compound & space group & system & method & result & expt. \\
\hline
zincblende CdSe & F-43m, no. 216 & neutral cadmium-site vacancy (V_Cd), cadmium chemical potential at its upper limit & r2SCAN+rVV10 & unrelaxed formation energy E_f 4.15 eV; change in net magnetic moment 0.0 Bohr magnetons & - \\
UWC2 & Pnma, no. 62 & - & r²SCAN & total DOS at the Fermi energy calculated with SOC 0.70 per eV per atom & - \\
LiInO2 & I41/amd, no. 141 & holes in the valence band & r2SCAN with spin–orbit coupling & S at carrier concentration 1e+18 cm⁻³ and T = 300 K 680 μV/K; S at carrier concentration 1e+19 cm⁻³ and T = 300 K 482 μV/K; S at carrier concentration 1e+20 cm⁻³ and T = 300 K 284 μV/K; S at carrier concentration 1e+21 cm⁻³ and T = 300 K 100 μV/K & - \\
alpha-NbO2 & I41/a & - & revPBE & C33 326 GPa; C44 82.7 GPa; C66 56.4 GPa & C33 = 388 GPa (295 K, ultrasonic velocities), C44 = 94 GPa (295 K, ultrasonic velocities), C66 = 57 GPa (low-temperature phase (distorted rutile), single crystal, low temperature) \\
L12 TaIr3 & - & P = 2 GPa & HSE12 & min. optical phonon freq. at Γ (imag. as negative) 132.0 cm-1 & - \\
Ca2Zr3O8 & C2/m, no. 12 & oxygen self-interstitial (O_i) & r2SCAN with HSE06 band edges & no. of unpaired electrons for defect charge +2 0.00; no. of unpaired electrons for defect charge +1 1; no. of unpaired electrons for defect charge 0 0.00; no. of unpaired electrons for defect charge -1 1; no. of unpaired electrons for defect charge -2 0.00 & - \\
ThCu4Si3 & P4/mmm, no. 123 & - & r²SCAN & reflectance (λ = 450 nm) 54 %; reflectance (λ = 550 nm) 49 %; reflectance (λ = 633 nm) 47 %; reflectance (λ = 650 nm) 46 % & - \\
TaNi12Sn3 & P4/mmm, no. 123 & - & r²SCAN & Ni–Ni nearest-neighbor distance 2.54 Å; Ta–Ni nearest-neighbor distance 2.54 Å; Ni–Sn nearest-neighbor distance 2.59 Å & - \\